Computed values

N2O in Pnma, [001], [100] shear strain component = +3.38% by DD-r2SCANH => calculated direct band gap 11.01 eV
BaIrRhO6 in P-31m by DFT (LDA) => DOS near E_F (about ±0.4 eV) 0.653 states/eV per atom, highest spin moment of any atom 0.002 Bohr magnetons
Cu2CdTiTe4 in P-42m, temperature: 600, bands: hse06, carriers: holes, doping: 19 by phonons at Γ and the response to a field (r2SCAN+rVV10) => static dielectric constant used in AMSET 12.3, effective polar phonon energy 11 meV
Pr2IrZn in P2_1/m by DFT-r2SCAN => minimum eigenvalue of the electron-phonon resistivity tensor ρ_e-ph at 300 K 46.47 μΩ·cm
CuAl2(101) (I4/mcm)/MgWO4(010) (P2/c) junction by r2SCAN+rVV10 => closest atomic contact across the interface 1.81 Å, interfacial dipole energy 1.20 eV
LaHo3S6 in P2_1/m by DFT-r2SCAN => Pugh's ratio B/G 2.09, longitudinal sound velocity 4.69 km s⁻¹, shear wave velocity 2.53 km s⁻¹, average sound velocity 2.83 km s⁻¹, Debye temperature 293 K, lower limit of lattice thermal conductivity 0.66 W m⁻¹ K⁻¹
Hf6NiSb2 in P-62m by optB86b-vdW (remark: doubtful: it includes the strain energy of another functional's geometry) => ΔH_f -0.50 eV atom⁻¹
Ba2AlTaO6 in R-3m by DFT-r2SCAN => distance to the convex hull 28 meV atom⁻¹, cohesive energy 6.54 eV atom⁻¹, ρ_calc 7.14 g cm⁻³, formation energy with SOC -3.269 eV atom⁻¹
Sr4GeN4 in C2/c, neutral N vacancy, N-rich by DFT-r2SCAN => defect formation enthalpy ΔH_f 2.23 eV
Rb2PbLa6SnTe6 in Fm-3m by r2SCAN+rVV10 => atomic volume 36.3 Å^3/atom
C8H13N3O5 in P2_1 by r2SCAN+rVV10 => Pugh's ratio B/G 1.68, longitudinal sound velocity 3.69 km s⁻¹, shear wave velocity 2.12 km s⁻¹, average sound velocity 2.36 km s⁻¹, Debye temperature 345 K, lower limit of lattice thermal conductivity 1.1 W m⁻¹ K⁻¹
scheelite-type ScVO4 in I4_1/a, -0.75% (001) biaxial strain by DFT-HSE06 => atomic volume 10.3 Å^3/atom [measured: unstrained ScVO4 (I41/amd): volume = 11.72 Å³/atom (diffraction)]